Computed values

Within r²SCAN+rVV10, BiS7Ta2 (P21/m) is found to have an atomic volume of 22.2 Å^3/atom.
Within r²SCAN+U, CsK2NpO4 (C2/m) is found to have an atomic volume of 20.2 Å^3/atom.
Within rev-vdW-DF2, SnCd3SSe3 (R3m) is found to have an atomic volume of 24.0 Å^3/atom.
Yb2O2(SO4) (C2/c) was studied in r2SCAN meta-GGA, where its atomic volume equals 11.3 Å^3/atom.
Within r2SCAN meta-GGA, Sc6BiP2Se3 (C2/m) is found to have an atomic volume of 21.0 Å^3/atom.
Within r2SCAN meta-GGA, AuNi4Ti (F-43m) is found to have an atomic volume of 12.2 Å^3/atom.
Within r2SCAN meta-GGA, LaO6SbSi (P312) is found to have an atomic volume of 12.6 Å^3/atom.
Ag2Cl8NiRb3 (P-3m1) was studied in r²SCAN+U+rVV10, where its atomic volume equals 27.6 Å^3/atom.
Ba2LaNbO6 (R-3) (under biaxial strain of +1.6% in the (0001) plane) was studied in MACE-MPA-0 (machine-learned potential), where its atomic volume equals 17.0 Å^3/atom. In experiments on unstrained Ba2LaNbO6 (C2/m), the volume is 15.61 Å³/atom (300 K, diffraction).
CaScCu2Pb2 (P-3m1) was studied in DFT (PBEsol), where its atomic volume equals 21.4 Å^3/atom.
Within r2SCAN meta-GGA, Mo8TaTi3 (Immm) is found to have an atomic volume of 15.9 Å^3/atom.
Within r²SCAN+rVV10, Sn2Bi2Po5 (P-3m1) is found to have an atomic volume of 35.5 Å^3/atom.
rock-salt BaS (Fm-3m) (+0.8% biaxial strain in the (111) plane) was studied in DFT-LDA, where its atomic volume equals 31.3 Å^3/atom. When unstrained BaS (Fm-3m) is measured, the volume is 32.58 Å³/atom (diffraction).
Within r²SCAN+rVV10, BaLaS2F (P4/nmm) is found to have an atomic volume of 25.7 Å^3/atom.
Within DFT (PBEsol), cubic AgBiBr6Cs2 is found to have an atomic volume of 35.0 Å^3/atom.
Within r2SCAN meta-GGA, Mn2PdAu (Pmmm) is found to have an atomic volume of 15.7 Å^3/atom.
Within HSE06 hybrid DFT, BaF6LiZn (P312) is found to have an atomic volume of 14.8 Å^3/atom.
Within r²SCAN+rVV10, BiMoSbSe5 (P1) is found to have an atomic volume of 27.2 Å^3/atom.
Mo2RuTi2 (I4/mmm) was studied in r2SCAN meta-GGA, where its atomic volume equals 15.2 Å^3/atom.
Within DFT-LDA, Ag2Br6PbSn (Cm) (under biaxial strain of -1% in the (001) plane) is found to have an atomic volume of 33.0 Å^3/atom.
alpha-Sn (Fd-3m) (-2% uniaxial strain along [110]) was studied in PET-MAD-S 1.6 (machine-learned potential), where its atomic volume equals 35.3 Å^3/atom. In experiments on unstrained Sn (Fd-3m), the volume is 34.19 Å³/atom (diffraction).
Within LAK, GdPd (Cmcm) is found to have an atomic volume of 24.4 Å^3/atom. As measured, it has a volume of 22.41 Å³/atom (diffraction).
C17H13N (C2/c) was studied in r²SCAN+rVV10, where its atomic volume equals 9.5 Å^3/atom.
Mo2Ni3Pt3 (Immm) was studied in r2SCAN meta-GGA, where its atomic volume equals 13.6 Å^3/atom.